Reported measurements

In the laboratory, K3HPtS2Cl2O6 (Cmc21, 60 atoms per cell, diffraction) shows a unit cell volume of 1120 Å³.
According to lab measurements, Mg2Si (β, Fm-3m, 12 atoms per cell, precipitate in Al alloy) has a unit cell volume of 256 Å³.
According to lab measurements, MgLu2S4 (spinel, Fd-3m, Z = 8) has a unit cell volume of 1310 Å³.
In the laboratory, LiErO2 (I41/amd, 16 atoms per cell, diffraction) shows a unit cell volume of 200 Å³.
According to lab measurements, IrTe2 (CdI2 type, P-3m1, Z = 1) has a unit cell volume of 72 Å³.
In the laboratory, Tm5Co4Si14 (P21/c, 46 atoms per cell, 293 K, diffraction) shows a unit cell volume of 729 Å³.
In the laboratory, K2NaInP2 (Ibam, 24 atoms per cell, diffraction) shows a unit cell volume of 656 Å³.
In the laboratory, DyCuSeO (P4/nmm, 8 atoms per cell, powder X-ray diffraction) shows a unit cell volume of 131 Å³.
In the laboratory, Ce3Al (P63/mmc, Z = 2, polycrystal, X-ray diffraction) shows a unit cell volume of 230 Å³.
In the laboratory, TiO (cubic, Fm-3m, Z = 4) shows a unit cell volume of 74 Å³.
In the laboratory, W (beta-W type (A15), Pm-3n, 8 atoms per cell) shows a unit cell volume of 127 Å³.
According to lab measurements, RbCdF3 (cubic perovskite, Pm-3m, Z = 1, x-ray diffraction) has a unit cell volume of 85 Å³.
According to lab measurements, InH5C5Br3N (Pbca, Z = 8, 123 K, diffraction) has a unit cell volume of 2040 Å³.
According to lab measurements, AgTaO3 (trigonal, R3c, hexagonal axes, Z = 6) has a unit cell volume of 363 Å³.
According to lab measurements, LiInS2 (orthorhombic wurtzite-type (beta-NaFeO2 type), Pna21, Z = 4, Pna21 setting, X-ray diffraction) has a unit cell volume of 357 Å³.
According to lab measurements, Fe2VGa (L2_1, Fm-3m, 16 atoms per cell) has a unit cell volume of 193 Å³.